Formula & Symmetry & Case & Method & Result & experiment \\
\hline
TlAuS2 & P4/mbm & - & r²SCAN+rVV10 & small-sphere absorption in water over the 400–700 nm range 7.8 μm²/μm³; small-sphere absorption in water over the 700–1350 nm range 1.2 μm²/μm³ & - \\
tribarium tungstate & P21/c & - & r²SCAN & largest ωLO among the polar modes 666 cm⁻¹ & - \\
Sr3Ni3Ga8 & Immm & - & r²SCAN & N(EF) 0.28 per eV per atom & - \\
Ga2Al2BN5 & Imm2 & - & r²SCAN & lowest zone-center optical phonon frequency (negative if imaginary) 94.28 cm⁻¹ & - \\
CsCr(CO3)2 & R-3 & T/K = 600 & r²SCAN+U & median mean free path Λ of thermal energy carriers 5.3 nm; median group velocity of heat-carrying phonons 2.8 km/s; median relaxation time τ of the heat carriers 2.4 ps & - \\
BaFeSi3 & I4mm & - & PBEsol+SOC & density of electronic states g(E) within roughly 0.2 eV on either side of the Fermi level 0.803 states/eV per atom & - \\
rhombohedral indium monoselenide & - & - & GGA-PBEsol & formation energy per atom -0.48 eV per atom & formation enthalpy -118 kJ/mol, or -0.6114 eV/atom (powder, 298 K, standard enthalpy from Barin's thermochemical tables) \\
NiMnS4 & C2/m & - & r²SCAN+rVV10 & formation energy per atom -0.55 eV per atom & - \\
WNi12Al3 & P4/mmm & - & r²SCAN & total spin magnetization with SOC 1.11 μB per formula unit & - \\
GdBe3As3 & R-3 & - & r²SCAN & Néel point 11 K; magnetic transition temperature (MFA) 16 K; Curie-Weiss temperature θCW 6.7 K; energy width of the spin-wave spectrum 2.3 meV; largest spin-wave velocity 0.30 km/s & - \\
ZrVNbN3 & P3m1 & with the lattice vectors of ZrTiNbN3 & r²SCAN & lowest zone-center optical phonon frequency (negative if imaginary) 105.5 cm⁻¹ & - \\
AgCuHgSiS4 & I-4 & - & r²SCAN+rVV10 & formation energy per atom -0.45 eV per atom & - \\
La2Ir4GaP3 & P-4m2 & - & r²SCAN & Ga 4s orbital occupancy per atom 1.1; Ga 4s-band center vs. EF (occupied states) -7.30 eV; Ga 4p orbital occupancy per atom 2.0; P 3p orbital occupancy per atom 3.4; P 3p-band center vs. EF (occupied states) -5.26 eV & - \\
MgZn2N2 & P-3m1 & (10-11) facet, top layer Zn, then N & r²SCAN & half the trace of the surface stress tensor (tensile positive) 5.9 N/m & - \\
C12H32CaO19 & C2 & - & r²SCAN+rVV10 shifted to the HSE06 gap & n(0) 1.56; ε∞ 2.44; refractive index n (λ = 589 nm) 1.57; long-wavelength birefringence 0.049; birefringence value (Δn) at λ = 589 nm 0.051; constringence 73 & - \\
SnZnGe2O6 & C2/c & (0 0 1) facet, 10.6 Å thick film & HISS & theoretical band gap 3.86 eV & - \\
Al3PAs2 & Imm2 & - & LDA & formation energy per atom -0.52 eV per atom & - \\
YbPdAs & P-62m & - & r²SCAN & minimum Pd–As interatomic distance 2.67 angstrom; minimum Yb–As interatomic distance 2.88 angstrom & - \\
YSn & Cmcm & - & LAK & theoretical band gap 0.00 eV & - \\
Ga2SiS & I-42d & hydrogen interstitial (H_i) & DD-RSH-CAM & trap level Et − Ev (−/+) 1.39 eV; trap depth Ec − Et (−/+) 0.73 eV & - \\
Cr2NiRh6 & C2/m & - & r²SCAN & formation energy per atom -0.07 eV per atom & - \\
Y2Pd4InSn3 & P-4m2 & - & r²SCAN & theoretical band gap 0.00 eV & - \\
Rb2Ag2HfTe4 & C2/m & (001)-plane biaxial strain: +2% & r²SCAN & strain-induced change in total energy 5.056 meV per atom; mean in-plane stress σ∥ (positive = tensile) 1.251 GPa & - \\
Y3AuAl2 & P4/mmm & - & r²SCAN & plasma frequency 3.46 eV; Fermi-surface rms average of vF 4.31 ×10⁵ m/s; resistivity–mean free path product (ρλ) 19.6 ×10⁻¹⁶ Ω m²; lowest free-carrier plasma energy 3.35 eV; max. plasma freq. 3.65 eV; electrical resistivity times electron mean free path (ρ·λ) for transport along the best axis 15.9 ×10⁻¹⁶ Ω m² & - \\